First-principles data

When B2 RuTi ((110) plane strained biaxially by +3%, remaining dimensions unchanged) is calculated with DFT-PBEsol, the frequency of the lowest Γ-point optical mode (negative values denote imaginary frequencies) is 191.2 cm-1, the electron-phonon mass enhancement parameter λ is 0.146 and the electron mean free path at room temperature is 30.06 nm. When ThNi2P2 (Pnma) is calculated with DFT-r2SCAN, the theoretical density is 8.62 g cm⁻³, the decomposition energy ΔE_d (compound minus competing phases) is -56 meV atom⁻¹, the atomization energy per atom is 5.52 eV/atom and the electronic DOS g(E_F) is 0.48 per eV per atom. When InAlO3 (R3m) is calculated with DFT-PBEsol (remark: without LO-TO splitting), the highest optical phonon frequency at Γ is 647 cm-1. When BeZnGe2N4 (No. 7) is calculated with r²SCAN+rVV10, the theoretical density is 5.62 g cm⁻³, the decomposition energy ΔE_d (compound minus competing phases) is 22 meV atom⁻¹ and the atomization energy per atom is 4.70 eV/atom. When a Br_S center in ordered CdS0.5Se0.5 (No. 160) (in-plane biaxial strain of +0.5%, (0001) orientation (pseudocubic {111}), 1-in-7 substitution) is calculated with DFT-PBEsol, the calculated largest energy gap near the Fermi level is 0.534 eV and the calculated occupied-unoccupied gap is 0.000 eV. When CaN6 (No. 70) is calculated with DFT-r2SCAN, the net magnetization is 0.00 μ_B/atom. When TiNdKO4 (No. 129) is calculated with r²SCAN+rVV10, the ΔE_f is -3.30 eV/atom. We ran DFT-PBEsol on AlB3P4 (No. 215) and found that its modulus of rigidity (Hill average) is 101.8 GPa, its aggregate Young's modulus Y (VRH) is 244.5 GPa, its highest Gamma-point phonon wavenumber of the calculated cell is 698.0 cm-1, its excess enthalpy over a mechanical mixture of F-43m BP and F-43m AlP is 258.6 meV atom⁻¹, its VRH Poisson's ratio is 0.201 and its empirical-model Hv is 15.37 GPa. We ran PBE+D3(BJ) on a sheet of ZrSnS4 (P2/m) (3 layers) and found that its cleavage energy E_cl is 0.37 J/m². We ran DFT-HSE06 on BN (No. 44) and found that its calculated smallest direct band-gap energy E_g,dir is 2.87 eV. In experiments on BN (hexagonal (h-BN), P63/mmc), the smallest direct gap is 6.4 eV (film, 300 K, photocurrent spectroscopy). When Li2CaAu4 (I4/mmm) is calculated with DFT-PBE, the volume per atom is 19.1 Å3/atom. When CuI2 (No. 164) is calculated with r²SCAN+rVV10, the theoretical density is 6.03 g cm⁻³, the atomization energy per atom is 2.44 eV/atom and the electronic DOS g(E_F) is 0.84 per eV per atom.